| Element | First ionization potential (eV) |
|---|---|
| astatine | 9.32 |
| gold | 9.23 |
| plutonium | 6.03 |
| tantalum | 7.55 |
| scandium | 6.56 |
| holmium | 6.02 |